## MgV2O5 (Cmcm), at 9 GPa
SevenNet-l3i5 (machine-learned potential) results
volume per atom: 12 Å³ per atom

## CaTi2O4-type magnesium chromite
optB88-vdW results
bulk modulus K: 192 GPa
experimental value: bulk modulus = 185.4 GPa (with its pressure derivative fixed at 4, by x-ray diffraction under pressure)

## I2LiTl (Cmcm, no. 63)
r²SCAN+rVV10+SOC results
hole effective mass (harmonic mean over directions): 0.481 mₑ

## bismuth tetrathiophosphate (Ibca, no. 73), vacancy on the sulfur sublattice (VS), Wyckoff position 16f (0.1, 0.11, 0.5), at the chemical potential limit most favorable to the defect
r²SCAN+rVV10 with HSE06 band edges results
remark: further charges may be stable
defect formation enthalpy with the Fermi energy at midgap: 0.72 eV